{"compound": "SrAl2S4", "space_group": "I422", "method": "HSE12s", "calculated band gap [eV]": 5.0}
{"compound": "CrP4", "space_group": "C2/m", "method": "HSE06", "calculated band gap [eV]": 0.0}
{"compound": "K2Hg(CN)4", "space_group": "Fd-3m", "method": "r2SCAN+D3", "calculated band gap [eV]": 6.3}
{"compound": "LiNbO3-type LiTaO3", "system": "ε_biax = +1.6% in the (10-10) plane", "method": "HSE06", "calculated band gap [eV]": 5.3, "measured": "unstrained LiTaO3 (R3c): band gap 4.8 eV (powder, UV-vis diffuse reflectance)"}